Computed values

formula  space group  case  lab value  functional  remark  result
Rb2PbTh2Te6  C2/m  -  -  r²SCAN+rVV10  -  vibrational entropy (50 K) 126 J/(mol K); vibrational entropy (100 K) 273 J/(mol K); vibrational entropy (200 K) 450 J/(mol K); vibrational entropy (298 K) 557 J/(mol K); vibrational entropy (600 K) 747 J/(mol K); vibrational entropy (1000 K) 887 J/(mol K)
rutile-type RuO$_{2}$  -  -  Sommerfeld coefficient = 5.13 mJ/(mol K²) (from 1.1 to 10 K, from the heat capacity, on a single crystal)  PBEsol+DMFT  -  electronic heat capacity coefficient γ 14.028 mJ/(mol K²)
Sc$_{4}$NiRu$_{2}$  R$\bar{3}$m, no. 166  -  -  r2SCAN  -  energy above hull 107 meV/atom; cohesive energy 5.21 eV/atom; states at Fermi level 0.42 per eV per atom; unenhanced Sommerfeld coefficient 6.93 mJ/(mol K²); density 5.78 g/cm³
Pd2ZrSb  P63/mmc  -  -  r2SCAN  -  energy above hull 89 meV/atom; cohesive energy 4.83 eV/atom; states at Fermi level 0.59 per eV per atom; unenhanced Sommerfeld coefficient 5.52 mJ/(mol K²); density 9.46 g/cm³; formation energy with spin-orbit coupling -0.720 eV/atom
WCrIr$_{2}$  Pmm2, no. 25  -  -  r2SCAN  -  energy above hull 0.0 meV/atom; cohesive energy 6.71 eV/atom; states at Fermi level 0.49 per eV per atom; unenhanced Sommerfeld coefficient 4.60 mJ/(mol K²); density 18.01 g/cm³; formation energy with spin-orbit coupling -0.288 eV/atom
Y$_{4}$Ir$_{2}$Pd  R$\bar{3}$m, no. 166  -  -  r2SCAN  -  energy above hull 0.0 meV/atom; cohesive energy 5.85 eV/atom; states at Fermi level 0.47 per eV per atom; unenhanced Sommerfeld coefficient 7.77 mJ/(mol K²); density 8.81 g/cm³; formation energy with spin-orbit coupling -0.861 eV/atom
Sr$_{3}$Ag$_{2}$In  P4/mmm, no. 123  -  -  r2SCAN  -  energy above hull 48 meV/atom; cohesive energy 2.59 eV/atom; states at Fermi level 0.63 per eV per atom; unenhanced Sommerfeld coefficient 8.88 mJ/(mol K²); density 5.33 g/cm³
Ca$_{2}$ZnAl$_{2}$  Immm, no. 71  -  -  r2SCAN  -  energy above hull 60 meV/atom; cohesive energy 2.83 eV/atom; states at Fermi level 0.44 per eV per atom; unenhanced Sommerfeld coefficient 5.15 mJ/(mol K²); density 2.78 g/cm³
Fe3Co3Ga2  Pmmm  -  -  r2SCAN  -  energy above hull 61 meV/atom; cohesive energy 4.39 eV/atom; states at Fermi level 0.36 per eV per atom; unenhanced Sommerfeld coefficient 6.72 mJ/(mol K²); density 8.55 g/cm³
CaRh$_{4}$Ga$_{8}$  I4/mmm, no. 139  -  -  r2SCAN  -  energy above hull 66 meV/atom; cohesive energy 4.17 eV/atom; states at Fermi level 0.32 per eV per atom; unenhanced Sommerfeld coefficient 9.9 mJ/(mol K²); density 8.19 g/cm³
amorphous Fe72Co18P10  -  -  -  r2SCAN  a learned potential made the glass; some cells are partly ordered  vibrational entropy at 300 K 3.48 k_B per atom; zero-point energy 38.4 meV/atom
BaAg$_{2}$SiS$_{4}$  I222, no. 23  -  -  r2SCAN  -  isochoric heat capacity (50 K) 73.6 J/(mol K); isochoric heat capacity (100 K) 120.0 J/(mol K); isochoric heat capacity (200 K) 163.2 J/(mol K); isochoric heat capacity (298 K) 180.0 J/(mol K); isochoric heat capacity (600 K) 194.4 J/(mol K); isochoric heat capacity (1000 K) 197.6 J/(mol K)
WMo3  C2/m  -  -  PBEsol+DMFT  -  electronic heat capacity coefficient γ 5.496 mJ/(mol K²)
CrRhGa$_{2}$  Fm$\bar{3}$m, no. 225  -  -  r2SCAN  -  energy above hull 37 meV/atom; cohesive energy 4.06 eV/atom; states at Fermi level 0.47 per eV per atom; unenhanced Sommerfeld coefficient 4.44 mJ/(mol K²); density 8.76 g/cm³
Ni$_{5}$Al$_{3}$  Pbam, no. 55  -  Ni5Al3 (Cmmm): density = 6.7 g/cm³  r2SCAN  -  energy above hull 0.0 meV/atom; cohesive energy 4.81 eV/atom; states at Fermi level 0.51 per eV per atom; unenhanced Sommerfeld coefficient 9.52 mJ/(mol K²); density 6.85 g/cm³
alpha-ThSi2-type LaGe$_{2}$  -  -  density = 7.059 g/cm³ (α-ThSi2 type, pycnometric); LaGe2 (phase not stated): Sommerfeld coefficient = 3.9 mJ/(mol K²) (specific heat)  r2SCAN  -  energy above hull 16 meV/atom; cohesive energy 4.64 eV/atom; states at Fermi level 0.39 per eV per atom; unenhanced Sommerfeld coefficient 2.76 mJ/(mol K²); density 6.52 g/cm³
Ca$_{6}$In$_{5}$  Immm, no. 71  -  -  r2SCAN  -  energy above hull 37 meV/atom; cohesive energy 2.74 eV/atom; states at Fermi level 0.52 per eV per atom; unenhanced Sommerfeld coefficient 13.5 mJ/(mol K²); density 4.03 g/cm³
TiWB  Fmmm, no. 69  -  -  r2SCAN  -  energy above hull 80 meV/atom; cohesive energy 6.82 eV/atom; states at Fermi level 0.60 per eV per atom; unenhanced Sommerfeld coefficient 4.23 mJ/(mol K²); density 10.99 g/cm³; formation energy with spin-orbit coupling -0.524 eV/atom
Sr$_{8}$As$_{5}$P  I$\bar{4}$, no. 82  -  -  r²SCAN+rVV10  -  energy above hull 49 meV/atom; cohesive energy 3.76 eV/atom; states at Fermi level 0.88 per eV per atom; unenhanced Sommerfeld coefficient 29.1 mJ/(mol K²); density 4.45 g/cm³
B$_{2}$AsSb  P$\bar{4}$m2, no. 115  -  -  PET-OMAD-S (machine-learned potential)  -  entropy at 298.15 K 77.72 J/(mol K)
Ru$_{4}$FeAl$_{3}$  P4/mmm, no. 123  uniaxial strain ∥ [001]: -2.25%  -  PBEsol+DMFT  -  electronic heat capacity coefficient γ 22.320 mJ/(mol K²)
CsTl$_{2}$TiBr$_{8}$  P2/m, no. 10  -  -  r²SCAN+rVV10  -  energy above hull 52 meV/atom; cohesive energy 3.10 eV/atom; states at Fermi level 0.04 per eV per atom; unenhanced Sommerfeld coefficient 1.2 mJ/(mol K²); density 5.33 g/cm³; formation energy with spin-orbit coupling -1.214 eV/atom
Co$_{7}$In  Fm$\bar{3}$m, no. 225  at 7.5 GPa  -  PBEsol+DMFT  -  electronic heat capacity coefficient γ 89.04 mJ/(mol K²)
WN$_{2}$  Fd$\bar{3}$m, no. 227  -  -  r2SCAN  -  isochoric heat capacity (50 K) 12.0 J/(mol K); isochoric heat capacity (100 K) 26.7 J/(mol K); isochoric heat capacity (200 K) 46.2 J/(mol K); isochoric heat capacity (298 K) 55.2 J/(mol K); isochoric heat capacity (600 K) 67.2 J/(mol K); isochoric heat capacity (1000 K) 71.7 J/(mol K)